NbRu2 [Fd-3m] / MACE-MPA-0 (machine-learned potential) / E_f: -0.04 eV per atom
La2MgPtSe5 [P2_1/c] / DFT-r2SCAN / E_f: -1.67 eV per atom
Sr2LuNbO6 [P21/c] / DFT-r2SCAN / E_f: -3.40 eV per atom
CuTaO3 [R-3c] / DFT-PBEsol / E_f: -2.06 eV per atom
LaNiGa [P-6m2] / AM05 / E_f: -0.45 eV per atom
RuH2Cl6 [C2/c] / r2SCAN+rVV10 / E_f: -0.69 eV per atom
TaNb2Au6 [R-3m] / DFT-PBEsol / E_f: -0.18 eV per atom
Ti2Co3RuIn2 [Pn-3m] / DFT-r2SCAN / E_f: -0.29 eV per atom
CaCu [Pm-3m] / DFT (LDA) / E_f: -0.02 eV per atom
Heusler Mn2VGa [Fm-3m], r2SCAN-optimized structure / RPA (remark: from α-Mn) / E_f: -0.20 eV per atom
Ti3NbAl2C2 [R-3m], spin polarisation off / DFT-r2SCAN / E_f: -0.69 eV per atom
BaSrZr2O6 [P4/mmm] / r2SCANh / E_f: -3.59 eV per atom
IrCu4 [Immm] / SevenNet-l3i5 (machine-learned potential) / E_f: 0.10 eV per atom
UIrSi2 [Immm] / PET-OMat-S (machine-learned potential) / E_f: -0.65 eV per atom
PdCu4Sn [F-43m] / WC / E_f: -0.08 eV per atom
ThMgAl44Si14 [P4/m] / DFT-PBEsol / E_f: 0.07 eV per atom
BaAuIn [P-62m] / DFT-r2SCAN / E_f: -0.70 eV per atom
BaZrSnO5 [Cm] / DFT-r2SCAN / E_f: -2.84 eV per atom
RbKMgSnTe4 [I222] / DFT-r2SCAN / E_f: -0.92 eV per atom
Rb2Sr2(CO3)3 [I2_13] / DFT-r2SCAN / E_f: -2.25 eV per atom
Ti5Ru6Al [Immm] / r2SCAN+rVV10 / E_f: -0.86 eV per atom
Ag3Au5 [Cmmm] / DFT-r2SCAN / E_f: -0.07 eV per atom
CoCr2Se4 [C2/m] / DFT-r2SCAN / E_f: -0.68 eV per atom
Zr3RhCu2Al3 [P-62m] / DFT-r2SCAN / E_f: -0.64 eV per atom
RbAgZnO2 [I4mm] / N12 / E_f: -0.67 eV per atom
Sc6PtAl2 [P-62m] / DFT-r2SCAN / E_f: -0.56 eV per atom
full-Heusler Co2MnSn / DFT-r2SCAN / E_f: -0.13 eV per atom; vs observed: formation enthalpy = -62.5 kJ/mol (at 298 K, by direct synthesis calorimetry)
LaZnGe [P6_3/mmc] / DFT-r2SCAN / E_f: -0.80 eV per atom
Mg2Zn2Se3Te [Cm] / PET-OMAD-S (machine-learned potential) / E_f: -0.86 eV per atom
SnNi3Au3In3 [P3m1] / DFT-r2SCAN / E_f: -0.04 eV per atom
CrSn3(PO4)6 [R3] / DFT-r2SCAN / E_f: -2.10 eV per atom
LiLaNpO5 [C2/c] / r2SCAN+U / E_f: -3.13 eV per atom